Computed values

r2SCAN meta-GGA run on Cu2BaP2 [Cmme], Te at the P position (TeP) (4-fold site), 1 in every 12 substituted finished: lattice constant a = 6.169 Å, lattice constant b = 6.131 Å, lattice constant c = 9.887 Å, mean distance from the doped site to its 4 nearest neighbours = 2.647 Å, change in volume per atom = 2.417 %
r2SCAN meta-GGA run on β-Pt3Nb finished: lattice constant a = 4.898 Å, lattice constant b = 5.571 Å, lattice constant c = 9.347 Å, density = 17.97 g/cm³, mean distance to the nearest neighbour = 2.759 Å, β of the conventional cell = 100.6 ° [lab value: b = 5.537 Å (on the paper's own axes)]
r2SCAN meta-GGA run on La5As4Bi [I4/mmm], -1% uniaxial strain parallel to [110] finished: lattice constant a = 4.436 Å, lattice constant c = 31.46 Å, density = 6.456 g/cm³, mean distance to the nearest neighbour = 3.079 Å, shortest distance from Bi to its first shell of neighbours = 3.119 Å, longest distance from Bi to its first shell of neighbours = 3.294 Å
r2SCAN meta-GGA run on Sn2Fe3Ge [P6/mmm], As at the Ge position (AsGe), 1 in every 6 substituted (remark: not the ground state) finished: lattice constant a = 5.126 Å, lattice constant c = 4.582 Å, mean distance from the doped site to its 6 nearest neighbours = 2.569 Å, change in volume per atom = 0.478 %